Computed values

compound & space group & system & experiment & functional & remark & result \\
\hline
Li$_{3}$AuS$_{2}$ & Ibam & - & - & DFT-r2SCAN & - & bulk modulus divided by modulus of rigidity 1.92; longitudinal wave velocity 3.95 km s⁻¹; shear wave velocity 2.19 km s⁻¹; average sound velocity 2.44 km s⁻¹; θ$_{D}$ 282 K; κ$_{min}$ 0.70 W/(m K) \\
Cr2O3 & R-3c & temperature: 600 & - & r²SCAN+U & without scattering by spins & largest eigenvalue of κ$_{lat}$ (r2SCAN+U, phonon BTE, T = 600 K) 27.03 W/(m K); orientation-averaged κ$_{ph}$ at 600 K with all elements monoisotopic (Boltzmann transport, r2SCAN with a Hubbard U correction) 23.73 W/(m K); r2SCAN+U phonon thermal conductivity in the a direction at 600 K from Boltzmann transport theory 21.85 W/(m K); b-axis κ$_{L}$ at 600 K from the phonon BTE with r2SCAN+U 21.85 W/(m K); κ$_{L}$ along c at 600 K (r2SCAN+U, phonon BTE) 27.03 W/(m K) \\
CrFePt2 & No. 119 & - & - & DFT-r2SCAN & - & free-carrier plasma energy without interband screening 4.29 eV; minimum unscreened ħω_p over polarizations 3.63 eV; plasmonic FOM (−Re ε/Im ε) at 633 nm 0.06; solar absorptance of an opaque sample 38 %; visible transmittance T$_{vis}$ at a film thickness of 10 nm 15 %; spectral width of the hyperbolic regime 0.00 eV \\
Ba$_{2}$PoF$_{2}$ & I4/mmm & - & - & r²SCAN+rVV10 & - & convex hull distance ΔE$_{hull}$ 0.0 meV per atom; cohesive energy 5.04 eV per atom; density 6.35 g/cm³; spin-orbit-corrected formation energy per atom -3.261 eV per atom \\
LaMnSbO$_{6}$ & P312 & (0001)-plane biaxial strain: +1% & - & rVV10+U & - & volume 14 A^3/atom \\
Nb$_{5}$Te$_{2}$ & I4/mmm & - & - & r²SCAN+D3(BJ) & - & wavenumber of the lowest-lying optical phonon at the Brillouin zone centre (negative if imaginary) 13.06 1/cm \\
hexagonal CdSe (10-10) covered by CsCl-type YbPd (111) & - & - & - & r²SCAN+rVV10 & this method failed a lab check: work of separation & W$_{sep}$ 1.60 J/m2 \\
SnTe$_{3}$O$_{8}$ & Ia$\bar{3}$ & erbium on the tellurium site & - & r²SCAN with HSE06 band edges & further charges may be stable; 4f levels left out & ε(3+/0) − E$_{v}$ 1.33 eV; E$_{c}$ − ε(3+/0) 3.32 eV; ε(0/−) − E$_{v}$ 1.46 eV; E$_{c}$ − ε(0/−) 3.19 eV \\
TiNi4As2 & P42/mnm & - & - & DFT-r2SCAN & - & saturation magnetization 0.11 T; spin polarisation P(E$_{F}$) 5 % \\
Zr$_{2}$Al$_{4}$C$_{5}$ & R-3m & - & - & G0W0 from r²SCAN & - & τ$_{e}$ at 2 eV (G₀W₀) 7.8 fs; hot-electron inelastic mean free path at 2 eV calculated with G0W0 4.4 nm; hot-electron inelastic mean free path at 5 eV calculated with G0W0 1.1 nm; G0W0 hole lifetime at 2 eV 3.3 fs; G0W0 hole inelastic mean free path at 2 eV 1.4 nm \\
Cs$_{2}$Rb$_{2}$RuO$_{4}$ & C2/m & - & - & r²SCAN shifted to the HSE06 gap & - & n$_{∞}$ 1.95; ion-clamped dielectric constant 3.80; 589 nm refractive index 2.19; Δn (long-wavelength limit) 0.238; optical anisotropy Δn (589 nm) 0.438; photon energy hν at the 1 per micron onset of direct absorption 2.09 eV \\
HfZrCSb & P-6m2 & - & - & DFT-r2SCAN & - & imaginary part of the interband dielectric function at 3 eV 13; imaginary part of the interband dielectric function at 5 eV 12 \\
Lu$_{3}$CuO$_{6}$ & P-1 & - & - & r²SCAN+U & - & calculated bandgap energy 0.6 eV \\
pyrochlore Sm$_{2}$Sn$_{2}$O$_{7}$ & - & for T = 300 K & - & DFT-r2SCAN & - & size of cubic forces relative to harmonic forces in per cent for classical thermal motion 14; percentage contribution of four-phonon processes to the scattering of heat-carrying phonons 9; percentage of lattice thermal conductivity from wave-like tunnelling 9 \\
Mg6Cu16Si7-type Zr$_{6}$Ni$_{16}$Ge$_{7}$ & - & - & - & DFT-r2SCAN & - & free-carrier plasma frequency 1.9 eV; rms Fermi velocity 0.20 ×10⁶ m/s; Fermi-level density of states g(E$_{F}$) summed over spin 0.50 per eV per atom; electron–phonon mass-enhancement parameter λ 0.24; λ$_{tr}$ 0.25; energy below which phonons contribute 50% of the transport coupling constant λ$_{tr}$ 21 meV \\
Be$_{5}$Au/Ge (111) metal-semiconductor junction & - & - & - & r²SCAN with HSE06 band edges & this method failed its lab check & n-type Schottky barrier height 0.73 eV; p-type Schottky barrier height -0.08 eV \\
GeV$_{3}$O$_{9}$ & Cc & - & - & r²SCAN+DMFT at 600 K & - & proportion of states on the magnetic ions at the poorer edge of the DMFT band gap, defined as 0 if the gap is absent or set by a broad band 30 % \\
BaLaIr & R-3m & - & - & r²SCAN+rVV10 & - & Ba-5d N(E$_{F}$) per eV per Ba atom 0.43; La-5d N(E$_{F}$) per eV per La atom 0.56; La-4f N(E$_{F}$) per eV per La atom 0.039; Ir-5d N(E$_{F}$) per eV per Ir atom 0.086 \\
Nb & Im-3m & - & C11 246 GPa (single crystal, 300 K), C12 129 GPa (bcc), C44 28.7 GPa (single crystal, 300 K) & DFT-r2SCAN & - & stiffness coefficient c$_{11}$ 253 GPa; stiffness coefficient c$_{12}$ 138 GPa; stiffness coefficient c$_{44}$ 12.1 GPa \\
Zr$_{3}$Al$_{5}$ & Cmcm & - & - & DFT-r2SCAN & - & stiffness coefficient c$_{11}$ 209 GPa; stiffness coefficient c$_{12}$ 60.7 GPa; stiffness coefficient c$_{13}$ 70.8 GPa; stiffness coefficient c$_{22}$ 218 GPa; stiffness coefficient c$_{23}$ 58.2 GPa; stiffness coefficient c$_{33}$ 204 GPa \\
layered perovskite Ca$_{2}$Nb$_{2}$O$_{7}$ & P2$_{1}$ & Ag$_{Ca}$ center & - & the study of a defect (r²SCAN, along one configuration coordinate) & - & full width at half height of the defect luminescence band at 300 K 0.64 eV; total Huang-Rhys (HR) factor of the defect centre 20.1 \\
NaSrZnSiC$_{6}$ & R3m & - & - & DFT-r2SCAN & - & density 3.18 g/cm³; energy above the convex hull of competing phases 9 meV per atom; cohesive energy 5.63 eV per atom; density of states at the Fermi level 0.19 per eV per atom \\
kesterite AgCuZnSnSe$_{4}$ & - & holes & - & HSE06 with spin–orbit coupling & - & maximum S²σ/τ at 300 K for abs(S) ≥ 100 μV/K 7.5 ×10¹⁰ W/(m K² s) \\
MgMnGe$_{2}$O$_{6}$ & R3 & - & - & r²SCAN+U & - & frequency of the lowest-lying optic mode at the zone centre 175 1/cm \\